DFT results

formula; symmetry; system; theory; calculated bandgap energy [eV]; measured
SiNF; Pmn2_1; -; GW (G0W0 from r2SCAN); 8.46; -
ordered Cd0.5Zn0.5Te; R3m; -; GW (G0W0 from HSE06); 2.03; -
K2HfBr6; P21/c; -; HSE06 hybrid DFT; 4.53; -
Pb3STe2; P-3m1; -; HSE06 hybrid DFT; 1.02; -
Pd3Si2; R-3m; +2.4% biaxial strain in the (0001) plane; HSE06 hybrid DFT; 0.00; -
Ta4Ru2NiAl9; P4mm; -; revTPSS; 0.00; -
ZrVO4; Cmmm; -; HSE06 hybrid DFT; 2.56; -
Ba2MnZnO2SeS; P3m1; spins ferromagnetic; HSE06 hybrid DFT; 1.89; -
Ag3Sn5P6; I-43m; -; HSE06 hybrid DFT; 0.98; -
BePb3Te3S; R3m; on the lattice of BeHg3Te3S; HSE06 hybrid DFT; 0.00; -
PbEuZr2O6; Imm2; -; HSE06 hybrid DFT; 1.91; -
PuPtGeH; P-6m2; -; HSE06 hybrid DFT; 0.00; -
ordered Ga0.25Al0.75N; R3m; -; DFT (PBEsol); 2.89; Ga0.25Al0.75N (alloy, wurtzite, P63mc): band gap = 5.25 eV (film, 300 K, deep-UV photoluminescence)
In5Al2P4As3; R3m; +0.8% biaxial strain in the (0001) plane; HSE06 hybrid DFT; 1.26; -
Mg5SSe4; I4/mmm; +1.5% biaxial strain in the (001) plane; GW (G0W0 from r2SCAN); 3.22; -
SrMgCu2Zn2; P-3m1; -; DFT (PBEsol); 0.00; -
SnReS4; C2/m; at 6 GPa; HISS; 0.00; -
sodium sulphite (Na2SO3); P-3; -; r2SCAN meta-GGA; 5.40; -
VP5O15; P2_1/m; -; HSE06 hybrid DFT; 1.72; -
Heusler NbCo2Al; Fm-3m; +1.5% shear strain between [001] and [110]; PBEsol+DMFT; 0.00; -
Sr5W3O14; Cc; -; HSE06 hybrid DFT; 3.84; -
KNa2As; Fm-3m; -; DD-RSH-CAM with spin-orbit coupling; 1.59; -
K2NiBr5; I4mm; -; PBEsol+DMFT; 0.35; -
Ag3AsSe4; Pmn21; -; an optimally tuned hybrid with spin-orbit coupling; 0.99; -